Simulation summary

Cs₇O in P-6m2
functional: r2SCAN
ħω_p (intraband, unscreened): 1.64 eV
lowest plasmon energy: 2.20 eV
width of the transparency window above the plasmon: 10.02 eV
negative of the ratio of the real to the imaginary part of the permittivity at 633 nm: 0.67
opaque-surface solar absorptance α_sol: 51 %
visible light transmittance of a 10 nm film: 93 %

Ba₂RhPd₃Sb₄ in P-4m2
functional: r2SCAN
R(450 nm): 33 %
R(550 nm): 41 %
R(633 nm): 51 %
R(650 nm): 51 %

Mg2CdZnO4 in P-4m2
functional: PET-OMat-S+D3(BJ) (machine-learned potential)
average volume per atom: 13.0 Å3/atom

Sr₄Se₃ in Pm-3m
functional: r2SCAN
average volume per atom: 35.0 Å3/atom

LiTiFePt in F-43m, (110) surface, 8.3 Å film
functional: PBEsol
surface energy γ: 1.77 J/m²

Ti₂N(210)/hexagonal Si₃N₄(10-10) interface
functional: r²SCAN+rVV10
shortest film–substrate distance: 1.98 Å
interface dipole: -1.44 eV

BaAl₂O₄ (barium aluminate) in Ama2
functional: r2SCAN
lowest optical-branch frequency at the BZ center (negative for an imaginary mode): 35.19 cm^-1
direction-averaged optical dielectric constant: 2.869
long-wavelength index of refraction (isotropic average): 1.694
measured: BaAl2O4 (P63): refractive index = 1.683 (at 589 nm)

C₃H₈O₆P₂Zn in P2₁/c
functional: r²SCAN+rVV10
E above hull: 41 meV atom⁻¹
cohesive energy (E_coh): 4.49 eV per atom
ρ: 2.34 g cm⁻³

LaTi₄N₆ in Cmcm
functional: r2SCAN
ρ × λ (worst axis): 76.7 ×10⁻¹⁶ Ω m²

BiSb₃Te₆ in Cm, for T = 300 K
functional: r²SCAN+rVV10
median MFP of heat-carrying phonons: 25 nm
median phonon group velocity (heat-carrying modes): 1.4 km s⁻¹
median relaxation time of heat-carrying phonons: 17 ps

AgZn₂Al in Pmmm
functional: r2SCAN
Ag 4d electron count per atom (filled states): 9.8
occupied Ag 4d band centre relative to E_F: -5.87 eV
Zn 3d electron count per atom (filled states): 10
occupied Zn 3d band centre relative to E_F: -8.07 eV
Al 3p electron count per atom (filled states): 3.0
occupied Al 3p band centre relative to E_F: -4.29 eV

LaPd₆Au₆ in Immm
functional: r2SCAN
ε_2^inter(0.5 eV): 97
ε_2^inter(0.75 eV): 49
ε_2^inter(1 eV): 30
ε_2^inter(1.25 eV): 24
ε_2^inter(1.5 eV): 19
ε_2^inter(2 eV): 16

CaZn3Sn4O12 in Im-3
functional: r2SCAN
Zn 3d electron count per atom (filled states): 9.9
Zn 3d-band center vs. VBM (occupied states): -4.58 eV
Sn 5s electron count per atom (filled states): 0.6
Sn 5s-band center vs. VBM (occupied states): -6.76 eV
Sn 5p electron count per atom (filled states): 0.9
Sn 5p-band center vs. VBM (occupied states): -4.13 eV

Ba6Ru2ON6 in R-3
functional: r2SCAN
elastic modulus c15: -0.5 GPa

Ruddlesden–Popper Sr₃Ti₂O₇
functional: the RPA on formation and cohesion (on r²SCAN's orbitals)
cohesive energy in the random-phase approximation: 5.94 eV per atom

Ag₂GaAl in C2/c
functional: r2SCAN
bulk elastic modulus: 92 GPa

Cr₅P₃ in P6₃/mcm
functional: r2SCAN
ħω_p: 2.01 eV
√⟨v_F²⟩: 1.66 ×10⁵ m/s
electrical resistivity times electron MFP: 22.9 ×10⁻¹⁶ Ω m²
lowest plasma frequency ω_p: 1.74 eV
Drude plasma energy (maximum over directions): 2.46 eV
product of resistivity and electron mean free path along the most favourable axis: 16.5 ×10⁻¹⁶ Ω m²

SnBr2 in Pnma
functional: HSE06
calculated smallest direct gap: 3.16 eV
calculated fundamental gap including spin–orbit effects: 3.06 eV
calculated spin-orbit-corrected direct band-gap energy: 3.07 eV
measured: band gap = 3.5 eV (single crystal, 300 K, optical absorption), band gap = 3.4 eV

NiAuO₂ in P6₃/mmc
functional: r²SCAN+U
bulk elastic modulus: 170 GPa

K₂HgReCl₈ in P2/m
functional: HSE06
calculated VBM–CBM gap: 2.80 eV

CaMn(SeO₄)₂ in I-4m2
functional: r²SCAN+U and HSE06
ω_LO,max: 964 cm^-1

Ba₃In₈Sn₃ in Immm
functional: r2SCAN
ratio of absorption cross-section to particle volume for a small sphere suspended in water at wavelengths of 400 to 700 nm: 13 μm²/μm³
ratio of absorption cross-section to particle volume for a small sphere suspended in water at wavelengths of 700 to 1350 nm: 4.1 μm²/μm³

Be₂Sn₂AsP₃ in C2
functional: r2SCAN
remark: signs depend on the cell's orientation
Pockels coefficient r61: 0.90 pm/V
Pockels coefficient r43: -0.85 pm/V
Pockels coefficient r41: -0.81 pm/V
Pockels coefficient r32: -0.72 pm/V
Pockels coefficient r12: 0.69 pm/V
Pockels coefficient r52: -0.45 pm/V

RaSr₂(O₂)₃ in C2/m
functional: r2SCAN
bulk elastic modulus: 75 GPa